Calculated properties

When ScInN2 (space group No. 115) (+1.5% axial strain in the [001] direction) is calculated with DFT-r2SCAN, the calculated energy gap is 1.57 eV.
When Li2V3O5 (space group P-1) is calculated with r²SCAN+U, the calculated energy gap is 0.58 eV.
We ran DFT-HSE06 on Zr3AlC (space group Pm-3m) (+1% biaxial strain in the (001) plane) and found that its calculated energy gap is 0.00 eV.
We ran DFT-HSE06 on Cs2HgFBr3 (space group No. 71) and found that its calculated energy gap is 2.40 eV.
When a (11-20) slab of BaIr2PdGa4 (space group No. 166) (6.4 Å thick film) is calculated with DFT-PBEsol, the calculated energy gap is 0.00 eV.
We ran DFT-HSE06 on CdIn2SiO6 (space group No. 148) and found that its calculated energy gap is 2.87 eV.
When MgGeAs2 (space group No. 122) is calculated with DD-r²SCANH with spin-orbit coupling, the calculated energy gap is 1.67 eV.
We ran DFT-HSE06 on Rb2CuNiCl6 (space group I4/mmm) and found that its calculated energy gap is 2.35 eV.
In experiments on Ga0.5In0.5As (alloy), the band gap is 0.8 eV (polycrystal, 100 K, direct, n = 5e16 to 2.5e18 cm-3, photoconductivity). When InGaAs2 (space group No. 160) is calculated with HSE03, the calculated energy gap is 0.34 eV.
When Ba2ZrTiSe6 (space group No. 225) is calculated with DFT-PBEsol, the calculated energy gap is 0.00 eV.
We ran G0W0 with spin-orbit coupling on Bi2ZrO6 (space group P312) and found that its calculated energy gap is 1.98 eV.
We ran DFT-HSE06 on the (11-20) surface of Hf2TiNbN4 (space group R3m) (7.8 Å film) and found that its calculated energy gap is 0.00 eV.
As measured, unstrained NbN (Fm-3m) has a band gap of 0 eV (a metal, no gap). When WC-type NbN (space group P-6m2) (+1.5% shear strain between [0001] and [11-20]) is calculated with DFT-PBEsol, the calculated energy gap is 0.00 eV.
When BeCdO2 (space group No. 122) (+1% axial strain in the [100] direction) is calculated with WC, the calculated energy gap is 1.38 eV.
When K4H3F (space group No. 139) (at 3 GPa) is calculated with DFT-HSE06, the calculated energy gap is 4.82 eV.
We ran DFT-HSE06 on Rb2K3NpO6 (space group C2/m) and found that its calculated energy gap is 3.33 eV.
When YZr4Co5 (space group No. 123) is calculated with DFT-r2SCAN, the calculated energy gap is 0.00 eV.
When BaPt2As2 (space group No. 11) is calculated with DFT-HSE06, the calculated energy gap is 0.00 eV.
We ran DFT-HSE06 on Na2TeO4 (space group No. 60) and found that its calculated energy gap is 3.94 eV.
When BaCoNi3O8 (space group No. 166) (cell parameters taken from CaCoNi3O8) is calculated with DFT-HSE06, the calculated energy gap is 0.00 eV.
When RbBi3O4Cl2 (space group No. 38) is calculated with DFT-HSE06, the calculated energy gap is 3.56 eV.
When CuAlF5 (space group No. 71) is calculated with DFT-HSE06, the calculated energy gap is 4.76 eV.
When CsVN2 (space group No. 227) (+0.5% axial strain in the [110] direction) is calculated with revTPSS, the calculated energy gap is 0.64 eV.
When FeNi12As3 (space group No. 123) is calculated with DFT-r2SCAN, the calculated energy gap is 0.00 eV.
When Ba3PBr2 (space group No. 70) is calculated with DFT-HSE06, the calculated energy gap is 0.00 eV.
When Mg2FeIrO6 (space group No. 146) is calculated with r²SCAN+U, the calculated energy gap is 0.00 eV.
When Ba3TeO6 (space group No. 148) is calculated with DFT-HSE06, the calculated energy gap is 4.35 eV.
When Pb5Sn2Te7 (space group Immm) (Immm order with 29% unlike pairs) is calculated with DFT-HSE06, the calculated energy gap is 0.84 eV.
When C22H24CoN4O8 (space group No. 2) is calculated with DFT-HSE06, the calculated energy gap is 3.96 eV.
When α-MnS (space group Fm-3m) (on the r2SCAN structure) is calculated with DFT-HSE06, the calculated energy gap is 2.87 eV.
Measurements on SrGeO3 (Pm-3m) find a band gap of 2.7 eV (cubic perovskite). We ran DFT-HSE06 on SrGeO3 (space group Pm-3m) and found that its calculated energy gap is 2.08 eV.
We ran DFT-HSE06 on C7H12Cl6N6O6 (space group No. 5) and found that its calculated energy gap is 5.45 eV.